First-principles data

| Formula | Symmetry | Functional | Spin moment at the Fe site [Bohr magnetons] | measured |
|---|---|---|---|---|
| CdCl2-type FeCl2 | - | optB86b-vdW | 3.46 | ordered moment 4.2 μB (for Fe, 4.2 K) |
| Fe3Si | #225 | HSEsol | 2.88 | ordered moment 1.35 μB (DO3 ordered, for Fe, polarized neutron diffraction) |